DFT results

Crystal, Symmetry, Case, Functional, Remark, Result, measured
monoclinic Ga2Se2S, Cm, under biaxial strain of -4.5% in the (100) plane, PET-OMAD-S+D3(BJ) (machine-learned potential), -, min. optical phonon freq. at Γ (imag. as negative) 42.23 cm^-1, -
tetragonal Pt5GaP, P4/mmm, -4.5% axial strain along [110] at fixed cross-section, DFT-PBEsol, -, min. optical phonon freq. at Γ (imag. as negative) 66.13 cm^-1, -
tetragonal VPt, P4/mmm, under biaxial strain of +4.5% in the (100) plane, HSE12s, -, min. optical phonon freq. at Γ (imag. as negative) 133.9 cm^-1, -
tetragonal Y2PdAg, P4/mmm, -, hybrid DFT (HSE06), -, min. optical phonon freq. at Γ (imag. as negative) 81.16 cm^-1, -
hexagonal ZrPtGe, P-62m, -, MACE-MPA-0 (machine-learned potential), -, min. optical phonon freq. at Γ (imag. as negative) 46.14 cm^-1, -
LiRh2Mg, Fm-3m, -, DFT-PBEsol, -, min. optical phonon freq. at Γ (imag. as negative) 116.9 cm^-1, -
tetragonal Ba2AgIn4Al3, P-4m2, -, hybrid DFT (HSE06), -, min. optical phonon freq. at Γ (imag. as negative) 26.36 cm^-1, -
orthorhombic MgSiSbAs, I212121, -, PET-MAD-S 1.6 (machine-learned potential), -, min. optical phonon freq. at Γ (imag. as negative) 70.97 cm^-1, -
kesterite copper zinc tin selenide, I-4, under biaxial strain of +2% in the (001) plane, DFT (r2SCAN), -, min. optical phonon freq. at Γ (imag. as negative) 60.58 cm^-1; orientation-averaged phonon thermal conductivity at room temperature 5.800 W/m-K; phonon thermal conductivity perpendicular to the c-axis at room temperature 5.728 W/m-K; lattice contribution to the c-axis thermal conductivity at room temperature 5.943 W/m-K; isotropic average of the lattice thermal conductivity tensor at room temperature in the absence of isotopic disorder 5.849 W/m-K, "unstrained Cu2ZnSnSe4 (I-4): thermal conductivity = 3.3 W/(m K) (300 K), thermal conductivity = 3.2 W/(m K)"
orthorhombic Cs2CuCl, Cmcm, -, PET-MAD-S 1.6 (machine-learned potential), -, min. optical phonon freq. at Γ (imag. as negative) 16.00 cm^-1, -
rhombohedral PtN2O2, R-3m, at a pressure of 1 GPa, rVV10, doubtful: it relaxed to a cell whose proportions differ from the given one's by over 8%, min. optical phonon freq. at Γ (imag. as negative) 73.75 cm^-1, -
tetragonal Cu2AlBS4, I-4, under biaxial strain of +0.8% in the (001) plane, SevenNet-0 (machine-learned potential), -, min. optical phonon freq. at Γ (imag. as negative) 80.81 cm^-1, -
tetragonal ScTiCu4SiAl, P4/mmm, -, PET-OMAD-S (machine-learned potential), -, min. optical phonon freq. at Γ (imag. as negative) 47.13 cm^-1, -
orthorhombic Hf2SnGeO8, C222, -, DFT-PBEsol, -, "min. optical phonon freq. at Γ (imag. as negative) 108.6 cm^-1; relative permittivity ε_r (electronic contribution, averaged over directions) 4.238; n_∞ (orientational average) 2.058", -
orthorhombic V3CN2, Ima2, -, SevenNet-0 (machine-learned potential), -, min. optical phonon freq. at Γ (imag. as negative) 65.13 cm^-1, -
tetragonal dimanganese arsenide, P4/nmm, +1% uniaxial strain parallel to [100], DFT (r2SCAN), -, min. optical phonon freq. at Γ (imag. as negative) 92.78 cm^-1, -
Ru2PtAl3, Cmmm, at 3 GPa, DFT (r2SCAN), -, min. optical phonon freq. at Γ (imag. as negative) 115.3 cm^-1, -
tetragonal copper selenophosphate, I-42m, -, optPBE-vdW, -, min. optical phonon freq. at Γ (imag. as negative) 48.10 cm^-1, -
orthorhombic Cu6SnWSe4S4, Imm2, -, DFT (r2SCAN), -, min. optical phonon freq. at Γ (imag. as negative) 48.64 cm^-1, -
Cd2GeSiAs4, I-4, at 3 GPa, DFT (LDA), -, min. optical phonon freq. at Γ (imag. as negative) 39.05 cm^-1, -
tetragonal Hf5BN4, I4/m, -, PET-OMAD-S (machine-learned potential), -, min. optical phonon freq. at Γ (imag. as negative) 128.0 cm^-1, -
tetragonal CaCuTeF, P4/nmm, under biaxial strain of -0.75% in the (001) plane, SevenNet-0 (machine-learned potential), -, min. optical phonon freq. at Γ (imag. as negative) 32.82 cm^-1, -
cubic NbV3C4, Pm-3m, -, GFN1-xTB (tight binding), -, min. optical phonon freq. at Γ (imag. as negative) 171.6 cm^-1, -
CuAu-type InGaAs2, -, +2% uniaxial strain parallel to [001], PET-OMat-S+D3(BJ) (machine-learned potential), -, min. optical phonon freq. at Γ (imag. as negative) 49.78 cm^-1; orientation-averaged phonon thermal conductivity at room temperature 16.54 W/m-K; phonon thermal conductivity perpendicular to the c-axis at room temperature 16.71 W/m-K; lattice contribution to the c-axis thermal conductivity at room temperature 16.21 W/m-K; isotropic average of the lattice thermal conductivity tensor at room temperature in the absence of isotopic disorder 16.61 W/m-K, "unstrained In0.5Ga0.5As (alloy, F-43m): thermal conductivity = 5 W/(m K) (polycrystal, lattice part, minimum of the alloy series)"
B4N2PAs, Pmm2, -, PET-MAD-S 1.6 (machine-learned potential), -, min. optical phonon freq. at Γ (imag. as negative) 213.7 cm^-1, -
3R-tungsten(IV) sulfide, -, +2.4% uniaxial strain parallel to [1-100], rev-vdW-DF2, -, min. optical phonon freq. at Γ (imag. as negative) 286.0 cm^-1; orientation-averaged phonon thermal conductivity at room temperature 109.1 W/m-K; phonon thermal conductivity perpendicular to the c-axis at room temperature 162.1 W/m-K; isotropic average of the lattice thermal conductivity tensor at room temperature in the absence of isotopic disorder 144.2 W/m-K, "unstrained WS2 (P63/mmc): thermal conductivity = 53 W/(m K) (bilayer), thermal conductivity = 124 W/(m K) (in the basal plane, 295 K)"
orthorhombic molybdenum monoboride, -, under biaxial strain of +2.4% in the (100) plane, DFT (r2SCAN), -, min. optical phonon freq. at Γ (imag. as negative) 194.8 cm^-1, -
trigonal CaMn2P2, P-3m1, +1.5% uniaxial strain parallel to [0001], DFT (r2SCAN), -, min. optical phonon freq. at Γ (imag. as negative) 133.4 cm^-1, -
monoclinic Ga3AlN2P2, Cm, -, PET-OMat-S+D3(BJ) (machine-learned potential), -, min. optical phonon freq. at Γ (imag. as negative) 80.95 cm^-1, -
tetragonal ZrPd2Zn, I4/mmm, -, MACE-MPA-0 (machine-learned potential), -, min. optical phonon freq. at Γ (imag. as negative) 118.6 cm^-1, -
NbZn2, I4/mmm, -, rev-vdW-DF2, -, min. optical phonon freq. at Γ (imag. as negative) 148.8 cm^-1, -
ZnAl2HfO6, R3, -, MACE-MPA-0 (machine-learned potential), -, min. optical phonon freq. at Γ (imag. as negative) 130.9 cm^-1, -